At the PET-OMat-S (machine-learned potential) level, Cr2FeCoAl8 in No. 139 (remark: not the ground state) shows an energy of formation of -0.23 eV per atom. At the r2SCAN level, Ta2Ga in No. 140 shows an energy of formation of -0.31 eV per atom. According to r²SCAN+rVV10, Pb4SeBr6 in No. 44 has an energy of formation of -0.96 eV per atom. At the r2SCAN level, Mn2VGe in Fm-3m shows an energy of formation of -0.25 eV per atom. According to PBEsol, Fe5Al4Si in No. 123 has an energy of formation of -0.43 eV per atom. At the PBEsol level, MgAl2Se2S2 in No. 5 (1:1 superlattice) shows an energy of formation of -1.07 eV per atom. At the r2SCAN level, Ni9SiSb2 in R-3m shows an energy of formation of -0.16 eV per atom. At the r2SCAN level, SrLaMgRuO6 in P21 shows an energy of formation of -2.69 eV per atom. At the r²SCAN+D3 level, B2 ScPt in No. 221 shows an energy of formation of -1.31 eV per atom. Experimentally, it has a formation enthalpy of -209.6 kJ/mol. At the r2SCAN level, YMg8Ag4 in No. 139 shows an energy of formation of -0.17 eV per atom. At the PBEsol level, YAg2Al2 in I4/mmm shows an energy of formation of -0.33 eV per atom. At the revPBE level, wolframite-type manganese(II) molybdate shows an energy of formation of -1.72 eV per atom. In the lab, MnMoO4 (C2/m) shows a formation enthalpy of -290.7 kcal/mol (298 K). At the r²SCAN+D3(BJ) level, ZnGaAlS2O2 in C2 shows an energy of formation of -1.64 eV per atom. According to r2SCAN, Co7Zn in No. 187 has an energy of formation of 0.05 eV per atom. At the r2SCAN level, LiHP2O6 in C2/c shows an energy of formation of -2.15 eV per atom. According to r2SCAN, In3C2F in No. 6 has an energy of formation of -0.59 eV per atom. At the r2SCAN level, La2Ag2O2SeS in No. 99 shows an energy of formation of -2.22 eV per atom. At the r²SCAN+rVV10 level, CaNi in No. 166 shows an energy of formation of -0.08 eV per atom. At the r2SCAN level, Nb2Ir2SnGe in Pm shows an energy of formation of -0.67 eV per atom. According to r²SCAN+rVV10, YAsSe in No. 129 has an energy of formation of -1.67 eV per atom. At the r2SCAN level, Ca2AcBiO6 in No. 146 shows an energy of formation of -2.57 eV per atom. At the optB88-vdW level, PbB4O7 in Pmn21 shows an energy of formation of -2.45 eV per atom. When PbB4O7 (Pmn21) is measured, the formation enthalpy is -2858 kJ/mol (298 K). At the PBEsol level, rock-salt titanium(III) nitride shows an energy of formation of -1.92 eV per atom. In experiments on it, the formation enthalpy is -334 kJ/mol, or -1.73 eV/atom. According to r²SCAN+rVV10, Ba2Np3Se8 in No. 12 has an energy of formation of -1.81 eV per atom.